Laboratory data

| composition | cell volume, lab-measured |
|---|---|
| Fe3Sn (P63/mmc, Z = 2, powder X-ray diffraction) | 112.6 Å³, or 14.07 Å³ per atom |
| Cs2SeO4 (Pnma, Z = 4, diffraction) | 604.3 Å³, or 21.58 Å³ per atom |
| V4Zn3P6O24 (P-1, 37 atoms per cell, diffraction) | 405.3 Å³, or 10.95 Å³ per atom |
| PrNi5Sn (CeNi5Sn type, P63/mmc, Z = 4) | 416.8 Å³, or 14.88 Å³ per atom |
| HfC (fcc, Fm-3m, Z = 4) | 100.5 Å³, or 12.57 Å³ per atom |
| Ba2MgSi2O7 (P-421m, Z = 2, single crystal, single-crystal X-ray diffraction) | 363.8 Å³, or 15.16 Å³ per atom |
| SrO2 (tetragonal, I4/mmm, 6 atoms per cell, X-ray diffraction) | 84.5 Å³, or 14.08 Å³ per atom |